- ScAuSi in P63mc: DFT (r2SCAN) E_above_hull 0.0 meV/atom, cohesive energy Ec 4.84 eV per atom, density of states at the Fermi level 0.15 per eV per atom, band-structure Sommerfeld coefficient γ_band 1.02 mJ/(mol K²), theoretical density 8.40 g/cm3, ΔEf with SOC -0.834 eV per atom
- TaVB4 in Immm: DFT (r2SCAN) E_above_hull 42 meV/atom, cohesive energy Ec 6.95 eV per atom, density of states at the Fermi level 0.25 per eV per atom, band-structure Sommerfeld coefficient γ_band 3.60 mJ/(mol K²), theoretical density 8.89 g/cm3, ΔEf with SOC -0.718 eV per atom
- MgPd4Pt4 in I4/mmm: DFT (r2SCAN) E_above_hull 25 meV/atom, cohesive energy Ec 4.81 eV per atom, density of states at the Fermi level 1.06 per eV per atom, band-structure Sommerfeld coefficient γ_band 22.50 mJ/(mol K²), theoretical density 15.05 g/cm3, ΔEf with SOC -0.270 eV per atom
- rock-salt VN in Fm-3m: DFT (r2SCAN) E_above_hull 132 meV/atom, cohesive energy Ec 5.95 eV per atom, density of states at the Fermi level 0.80 per eV per atom, band-structure Sommerfeld coefficient γ_band 3.78 mJ/(mol K²), theoretical density 6.05 g/cm3; vs experimental value: cohesive energy 293 kcal/mol, Sommerfeld coefficient 8.6 mJ/(mol K²) (B1, low-temperature specific heat), density 6.1 g/cm³ (face-centred cubic)
- MgPd4Sb in Cmmm: DFT (r2SCAN) E_above_hull 56 meV/atom, cohesive energy Ec 3.96 eV per atom, density of states at the Fermi level 0.31 per eV per atom, band-structure Sommerfeld coefficient γ_band 4.38 mJ/(mol K²), theoretical density 9.84 g/cm3, ΔEf with SOC -0.506 eV per atom
- Yb2Ni12As7 in P-6: DFT (r2SCAN) E_above_hull 0.0 meV/atom, cohesive energy Ec 4.33 eV per atom, density of states at the Fermi level 0.78 per eV per atom, band-structure Sommerfeld coefficient γ_band 38.9 mJ/(mol K²), theoretical density 9.23 g/cm3, ΔEf with SOC -0.529 eV per atom; vs experimental value: Sommerfeld coefficient 74.8 mJ/(mol K²) (at low temperatures, by relaxation calorimetry, on a single crystal)
- La6In5Al in Immm: DFT (r2SCAN) E_above_hull 35 meV/atom, cohesive energy Ec 3.86 eV per atom, density of states at the Fermi level 0.39 per eV per atom, band-structure Sommerfeld coefficient γ_band 11.2 mJ/(mol K²), theoretical density 6.52 g/cm3
- Mg2Ni5AlB2 in P4/mbm: DFT (r2SCAN) E_above_hull 9 meV/atom, cohesive energy Ec 4.66 eV per atom, density of states at the Fermi level 0.52 per eV per atom, band-structure Sommerfeld coefficient γ_band 12.2 mJ/(mol K²), theoretical density 5.94 g/cm3